DFT-r2SCAN gives Ca6Ag2In [Immm] a bulk modulus B0 of 28 GPa.
r²SCAN+rVV10 gives Y6PtTe2 [P-62m] a Vzz at the Te nucleus of -9.29 ×10²¹ V/m² and a quadrupole asymmetry parameter for tellurium of 0.00.
HSE06+D3 gives 1T-PtS2 [P-3m1] (+3% biaxial strain in the (10-10) plane) a theoretical smallest valence-to-conduction band gap at the same k-point of 1.609 eV, a direction-averaged hole mass mh (harmonic mean) of 0.555 m_e, an energy difference ΔE with respect to the unstrained lattice of 11.52 meV per atom and a mean in-plane stress (negative in compression) of 3.318 GPa.
DFT-PBEsol gives Li2UO4 [I4/mmm] a volume of 13.8 Å³ per atom. In the lab, Li2UO4 (Pnma) shows a volume of 11.73 Å³/atom (diffraction).
r²SCAN+rVV10 gives the (001) surface of LaAuSb2 [P4/nmm] (ending in La over Sb and, on the other side, ending in 2 Sb over La) a surface energy averaged over both terminations of 1.04 J/m^2 and a mean tensile surface stress τ (in-plane average) of -1.0 N/m.
DFT-r2SCAN predicts that Cu3Au-type Ni3In (+1% uniaxial strain along [110]) has a lowest optical phonon frequency at Γ (imaginary shown as negative) of 133.6 cm⁻¹.
DFT-HSE06 predicts that MgBi2O4 [C2/m] has a theoretical band gap Eg of 2.82 eV.
DFT-r2SCAN predicts that Ta6W3Mo(31-1) surface [P21/m] has an E_surf of 2.90 J/m^2.
r²SCAN+rVV10 with HSE06 band edges gives a Si dopant on an Al site in AgMg2AlTe4 [I-42m] a luminescence band width at 300 K for capture of a hole by the defect with charge 0 of 0.31 eV.
DFT (LDA) gives HfSi3C4 [Amm2] (on the lattice of TiSi3C4) a theoretical band gap Eg of 0.80 eV.
r²SCAN+rVV10 predicts that VTeS2 [P2/m] has a ρ of 4.51 g/cc.
r²SCAN + SOC gives holes in Sr2CaTe3 [P-3m1] a S (600 K, doping 1e+18 cm⁻³) of 550 μV K⁻¹, a S (600 K, doping 1e+19 cm⁻³) of 354 μV K⁻¹ and a S (600 K, doping 1e+20 cm⁻³) of 169 μV K⁻¹.
DD-RSH-CAM gives NdAgS2 [R-3m] (remark: 4f levels left out) a theoretical difference between the lowest direct and fundamental band gaps (E_dir − Eg) in DD-RSH-CAM of 0.31 eV.
r²SCAN+U+rVV10 predicts that TlMnPdCl6 [P1] has a Pd 4d-band center vs. VBM (occupied states) of -1.70 eV, an electron occupation of the 3p subshell per chlorine atom of 5.4 and a Cl 3p-band center vs. VBM (occupied states) of -2.68 eV.
DFT-r2SCAN predicts that GaAlP2 [R3m] has a single-crystal elastic constant C11 of 172 GPa, a single-crystal elastic constant C12 of 53.3 GPa, a single-crystal elastic constant C13 of 42.7 GPa, a single-crystal elastic constant C33 of 182 GPa, a single-crystal elastic constant C44 of 47.9 GPa and a single-crystal elastic constant C14 of -14.8 GPa.
r²SCAN + SOC predicts that electron carriers in BaCaMgAsP [Cmc21] has a peak relaxation-time-normalized power factor at 300 K of 4.2 ×10¹⁰ W/(m K² s), a peak relaxation-time-normalized power factor at 600 K of 14 ×10¹⁰ W/(m K² s) and a peak relaxation-time-normalized power factor at 900 K of 27 ×10¹⁰ W/(m K² s).
r²SCAN+rVV10 predicts that In3GaS6 [I41/amd] has a bulk modulus B0 of 62 GPa.
DFT-r2SCAN gives CeTh3O8 [R-3m] a magnetization M of 0.00 μB/atom.
r²SCAN+rVV10 predicts that Pu(HF2)F3 [C2/c] has a Pu spin moment magnitude (with SOC) of 3.25 μ_B.
MS-B86bl gives Ti3SiO [Cmcm] (remark: doubtful: it includes the strain energy of another functional's geometry) an E_f of -1.44 eV per atom.
optB86b-vdW gives Sc3SeS2(001) surface [Immm] (16.7 Å film) (remark: doubtful: it includes the strain energy of another functional's geometry) an E_surf of 1.43 J/m^2.
DFT-r2SCAN gives Sr2Ni3IrAs4 [P-4m2] an Ir spin moment magnitude (with SOC) of 0.23 μ_B.
DFT-HSE06 gives NaYSe2 [P-3m1] a theoretical band gap Eg of 2.74 eV.
r²SCAN+rVV10 predicts that Rb6TeI2Br2 [C2/m] has a mean Rb Bader volume of 31.0 Å3, a mean Te Bader volume of 70.2 Å3, a mean I Bader volume of 64.7 Å3 and a mean Br Bader volume of 49.9 Å3.
DFT-r2SCAN predicts that Hf2ZrC3 [Pnma] has an unscreened Drude plasma energy of 3.43 eV, a lowest plasmon energy of 16.27 eV, a solar absorptivity of the opaque material of 52 %, a visible light transmittance of a 10 nm film of 33 %, a hyperbolic window width of 0.00 eV and an avg. Im ε_inter for λ from 800 to 2500 nm of 24.
DFT-r2SCAN gives Fr2AgF4 [Cmce] an electron occupation of the 4d subshell per silver atom of 9.3, an Ag 4d-band center vs. VBM (occupied states) of -2.80 eV, an electron occupation of the 2p subshell per fluorine atom of 5.7 and a F 2p-band center vs. VBM (occupied states) of -2.98 eV.
DFT-HSE06 gives Al4AsBi3 [P-43m] an E_f of -0.14 eV per atom.
DFT-r2SCAN predicts that MgAl2O4 [P3m1] has a k²_max (thickness-shear mode) of 0.1 %, a maximum clamped-film piezoelectric constant e31,f of 0.13 C/m² and a (e31,f²/ε)_max of 0.23 GPa.
DFT-r2SCAN predicts that a neutral vanadium vacancy in V3S4 [P63/m] (V-rich) has an energy of formation with atoms fixed at their unrelaxed positions of 3.36 eV and a change in net magnetic moment of 1.7 μ_B.
DFT-r2SCAN predicts that TiAl2 [Pnma] has a ρ of 3.56 g/cc, a cohesive energy of 4.39 eV per atom and an electronic DOS g(EF) of 0.445 per eV per atom. Experimentally, TiAl2 (I41/amd) has a density of 3.512 g/cm³ (X-ray density).
DFT-r2SCAN predicts that Ti2Mn3Co [P63/mmc] has a ρ of 6.21 g/cc, a cohesive energy of 4.14 eV per atom and an electronic DOS g(EF) of 0.74 per eV per atom.
DFT-r2SCAN gives U2OsC2 [I4/mmm] a worst-axis ρ0λ of 262 ×10⁻¹⁶ Ω m².